Computed values

Formula  Space group  Method  Result  experiment
tetragonal Y$_{5}$Mg$_{4}$Ag  P4/mmm, tetragonal  DFT-r2SCAN  magnetisation 0.010 T; spin polarisation at Fermi level -1 %  -
KCeHg2Br8  P-1  r2SCAN+rVV10  magnetisation 0.028 T  -
monoclinic Tl$_{2}$U$_{2}$TiS$_{6}$  C2/m, monoclinic  r2SCAN+rVV10  magnetisation 0.24 T; spin polarisation at Fermi level 100 %  -
Sc6Ga2Al  P-62m  DFT-r2SCAN  magnetisation 0.20 T; spin polarisation at Fermi level 26 %  -
tetragonal Ta$_{2}$Fe  I4/mmm, tetragonal  DFT-r2SCAN  magnetisation 0.20 T; spin polarisation at Fermi level 6 %  -
tetragonal MoPd$_{6}$Sn  P4/mmm, tetragonal  DFT-r2SCAN  magnetisation 0.16 T; spin polarisation at Fermi level 51 %  -
tetragonal Ni$_{2}$RhPt$_{9}$  P4/mmm, tetragonal  DFT-r2SCAN  magnetisation 0.39 T; spin polarisation at Fermi level -38 %  -
monoclinic CoPd$_{2}$F$_{9}$  C2, monoclinic  r2SCAN+U  magnetisation 0.16 T  -
Ba2ScGeO6  Fm-3m  DFT-r2SCAN  magnetisation 0.089 T; spin polarisation at Fermi level -99 %  -
Cs2VH4F10  P21/c  r2SCAN+U  magnetisation 0.046 T  -
CaCu3Ge4O12  Im-3  DFT-r2SCAN  magnetisation 0.19 T  -
rhombohedral Rb$_{3}$PaSb$_{3}$Se$_{8}$  R$\bar{3}$m, rhombohedral  r2SCAN+rVV10  magnetisation 0.024 T  -
orthorhombic RbZnMoF$_{6}$  Imma, orthorhombic  r2SCAN+U  magnetisation 0.23 T  -
triclinic Gd$_{2}$V$_{2}$O$_{7}$  P$\bar{1}$, triclinic  r2SCAN+U  magnetisation 0.73 T  -
Ba4CoTa10O30  Imm2  r2SCAN+U  magnetisation 0.058 T  -
hexagonal Co$_{5}$CuGe$_{3}$  P6$_{3}$/mcm, hexagonal  DFT-r2SCAN  magnetisation 0.12 T; spin polarisation at Fermi level 3 %  -
C22H30N12NiO8  P-1  r2SCAN+rVV10  magnetisation 0.036 T  -
triclinic Co$_{5}$Ni$_{2}$Rh$_{2}$  P$\bar{1}$, triclinic  DFT-r2SCAN  magnetisation 1.44 T; spin polarisation at Fermi level -67 %  -
Ag₃ThI₂Cl₆  #12  r2SCAN+rVV10  magnetisation 0.017 T; spin polarisation at Fermi level -20 %  -
monoclinic Y$_{2}$Rh  C2/m, monoclinic  DFT-r2SCAN  magnetisation 0.049 T; spin polarisation at Fermi level 1 %  -
cubic Nb$_{2}$F$_{5}$  Im$\bar{3}$m, cubic  DFT-r2SCAN  magnetisation 0.042 T  -
monoclinic La$_{3}$RuGe  Pm, monoclinic  DFT-r2SCAN  magnetisation 0.016 T; spin polarisation at Fermi level 2 %  -
monoclinic Be$_{2}$MnI$_{8}$  C2/m, monoclinic  r2SCAN+U+rVV10  magnetisation 0.093 T; spin polarisation at Fermi level 90 %  -
trigonal KTlNiF$_{6}$  P$\bar{3}$1c, trigonal  r2SCAN+U  magnetisation 0.15 T  -
Rb3La2PuS6  C2/m  r2SCAN+rVV10  magnetisation 0.16 T  -
hexagonal Sc$_{10}$RuPd$_{3}$  P6$_{3}$/mmc, hexagonal  DFT-r2SCAN  magnetisation 0.036 T; spin polarisation at Fermi level -13 %  -
AgPuF5  C2/c  DFT-r2SCAN  magnetisation 0.46 T  -
monoclinic Na$_{3}$MnTi$_{2}$Te$_{6}$  C2/m, monoclinic  r2SCAN+rVV10  magnetisation 0.22 T  -
CsCl-type VFe  -  DFT-r2SCAN  magnetisation 0.36 T; spin polarisation at Fermi level 28 %  net moment 0.41 μB/atom (roughly)
monoclinic Fr$_{2}$PuO$_{2}$Cl$_{4}$  C2/m, monoclinic  r2SCAN+U  magnetisation 0.083 T  -
cubic YNi$_{4}$Au$_{3}$O$_{12}$  Im$\bar{3}$, cubic  r2SCAN+U  magnetisation 0.23 T; spin polarisation at Fermi level 100 %  -
Ni7Cu  Fm-3m  DFT-r2SCAN  magnetisation 0.64 T; spin polarisation at Fermi level -73 %  -